r²SCAN+rVV10 gives ZrLaOxNy glass (Zr:La = 95:5, O:N = 80:20) (remark: a learned potential made the glass) a mass density ρm of 5.55 g/cm^3.

r²SCAN+rVV10 predicts that amorphous Si65Ca24Al11 oxynitride with 37% N (remark: a learned potential made the glass) has a dens. of 2.874 g/cm^3, a Young modulus of 124.261 GPa, an average cation coordination number of 4.634, an average bond distance of 1.965 Å and an E_form of -2.378 eV/atom.

r²SCAN predicts that HfZnSi₂ (Pmm2, #25) has a crystallographic density Dx of 7.78 g/cm^3, an energy relative to the most stable decomposition products of 203 meV per atom, an E_coh of 4.52 eV/atom and a total density of states (TDOS) at EF of 0.37 per eV per atom.

r²SCAN+D3(BJ) gives ZrP₂O₆H₂ (P-3m1, #164) a crystallographic density Dx of 3.076 g/cm^3, a mean nearest-neighbour distance of 1.521 Å, an a-axis lattice constant of 5.459 Å, a c-axis length of 5.254 Å and an average distance from the H site to its first coordination shell of 1.389 Å. As measured, it has a = 5.418, c = 5.579 Å (diffraction).

r²SCAN+U predicts that cuprous ferrite (R-3m, #166) has a crystallographic density Dx of 5.48 g/cm^3 and an energy relative to the most stable decomposition products of 8 meV per atom. In experiments on CuFeO2 (delafossite, R-3m), the density is 5.41 g/cm³ (natural mineral).

r²SCAN+rVV10 predicts that VIO₅ (P2₁, #4) has a crystallographic density Dx of 4.65 g/cm^3, an energy relative to the most stable decomposition products of 29 meV per atom and an E_coh of 4.32 eV/atom.

r²SCAN gives AgMg₂InSe₄ (Pmn2₁, #31) a crystallographic density Dx of 4.48 g/cm^3, an energy relative to the most stable decomposition products of 7 meV per atom and an E_coh of 3.35 eV/atom.

r²SCAN predicts that Mg₂Pt₃Zn (P-3m1, #164) (remark: elastically unstable) has a crystallographic density Dx of 13 g/cm^3.